Calculated properties

According to MACE-MPA-0 (machine-learned potential), NiCuSn (I4mm) has a K0 of 117 GPa. According to r²SCAN+U+rVV10, VPO4·2H2O (P21/c) (remark: the magnetic order is undecided) has a highest magnetic moment on any atom of 1.55 μ_B and a μ0M of 0.21 T. According to PBE+D3(BJ), zinc-blende gallium monophosphide (biaxially strained by +1.2% in the (001) plane) has an electron band mass of 0.31 m0. In the lab, GaP (F-43m) shows an electron mass of 0.25 m_e (n-type, cyclotron mass, B along [100], pulsed-field cyclotron resonance). According to EAM (force field), AgMo3 (Pm-3m) has a frequency of the lowest Γ-point optical mode (negative values denote imaginary frequencies) of 130.8 1/cm. According to r²SCANh, Hf2AsON (P3m1) has a calculated minimum direct band gap of 1.61 eV and a crystal density of 10.55 g/cm³. According to r2SCAN meta-GGA, Mn3AgC (Pm-3m) has a crystal density of 7.01 g/cm³, a formation energy with respect to competing phases of 22 meV per atom, a crystal binding energy relative to isolated atoms of 4.07 eV/atom and a N(EF) of 0.31 per eV per atom. At the DFT (PBE) level, Ti3TaC4 (I4/mmm) shows a total magnetic moment per atom of 0.00 Bohr magnetons per atom. At the DFT (PBEsol) level, Al2ScInN4 (P2/m) (+2.4% [001] uniaxial strain) shows a strain energy of 6.695 meV per atom and a tension-positive uniaxial stress of 8.803 GPa. At the r2SCAN meta-GGA level, cubic perovskite YPd3B shows a heat of formation of -0.63 eV/atom. According to RPBE against the same mixture, Hf3Ni3Sb4 (I-43d) (compare: mixture) has an energy above the competing-phase mixture (RPBE) of 27 meV per atom. At the PBEsol with the coupling to phonons level, Ac2Rh3Zn (R-3m) shows a linear specific heat coefficient of 11.98 mJ/(mol K²). According to r2SCAN meta-GGA, Cs2TlPBr6 (Fm-3m) has a volume of 36.5 A^3/atom. According to r2SCAN meta-GGA, MoGeSi (P4/nmm) has a volume of 15.0 A^3/atom. At the MACE-MPA-0 (machine-learned potential) level, AgNi2Sn (Fm-3m) shows a frequency of the lowest Γ-point optical mode (negative values denote imaginary frequencies) of 129.8 1/cm. According to VASP (PBEsol with hybrid band edges), CuGaSe2, doped with 10^18.5 cm⁻³ Na, grown at 550 °C with anion share 1 and copper share 0.7 has a log10 of the hole concentration in cm⁻³ of 17.32, a log₁₀(solubility/cm⁻³) of 18.92 and a dopant chemical potential relative to saturation of -0.0693 eV. According to GW (G₀W₀@PBEsol), GaAlN2 (P3m1) ((0001)-plane biaxial strain: +1%, cell clamped out of plane) has a calculated minimum direct energy gap of 4.156 eV. According to r2SCAN meta-GGA, Rh10Pt2As3 (Cmmm) (remark: the magnetic order is undecided) has a highest magnetic moment on any atom of 0.24 μ_B, a μ0M of 0.05 T, a magnitude of the spin polarization at the Fermi level of 17 % and an energy of the lowest non-ferromagnetic order relative to the ferromagnetic state of 0.0 meV per magnetic atom. At the r2SCAN meta-GGA level, NaHg2 (P6/mmm) shows an Ep,mid/Ep,max of the three principal plasma energies of 0.79. At the HSE06 hybrid DFT level, AgTaS2 (P63/mmc) shows a heat of formation of -0.81 eV/atom. At the GFN1-xTB (tight binding) level, Pt7Sb (Fm-3m) shows a volume of 15.8 A^3/atom. At the DFT (PBE) level, RhCo2 (P-3m1) shows a total magnetic moment per atom of 1.37 Bohr magnetons per atom. At the r2SCAN meta-GGA level, cubic perovskite strontium titanium oxide shows an electron band mass of 0.69 m0. In experiments on it, the electron mass is 1.5 mₑ (a cyclotron mass, at a low temperature, by quantum oscillations, on electron-doped single crystals). At the HSE06 hybrid DFT level, silver antimony disulfide (C2/c) shows a total magnetic moment per atom of 0.00 Bohr magnetons per atom. At the HSE06 with spin-orbit coupling level, Mg2NbN3 (C2/m) shows a calculated electronic band gap of 1.76 eV. At the r2SCAN meta-GGA level, LiPb3 (Pm-3m) shows a total magnetic moment per atom of 0.00 Bohr magnetons per atom. At the r2SCAN meta-GGA level, AcAlO3 (Pm-3m) shows a volume of 11.5 A^3/atom. At the r2SCAN meta-GGA level, PaNiSn (F-43m) shows a total magnetic moment per atom of 0.28 Bohr magnetons per atom. According to VASP (PBEsol, Makov-Payne), 3-fold VO beside the dopant in Si-doped polar HfO2 with Δμ(O) = −2 eV has a first-electron optical trap depth of 2.65 eV, an effective correlation energy U_eff of -0.492 eV and a binding energy of 1.06 eV. At the DFT-LDA level, W3Ni2 (P4/mmm) shows a mean density of states in a window of roughly ±0.2 eV centred on EF of 0.844 states/eV per atom. At the r²SCAN+U level, tungsten(IV) oxide (P42/mnm) shows a spin polarisation of the current along its most favourable direction of 0.0 %, a largest altermagnetic band splitting of 0.00 eV, an average altermagnetic spin splitting of 0.000 eV and an E(lowest non-altermagnetic order) − E(lowest altermagnetic order) of -164.0 meV per magnetic atom. At the DFT (PBE) level, GaCr2Se4 (Fd-3m) shows a crystal density of 5.27 g/cm³, a formation energy with respect to competing phases of 24 meV per atom, a crystal binding energy relative to isolated atoms of 3.57 eV/atom and a N(EF) of 0.30 per eV per atom. According to r2SCAN meta-GGA, Ca2CrReO6 (Fm-3m) has a volume of 11.4 A^3/atom.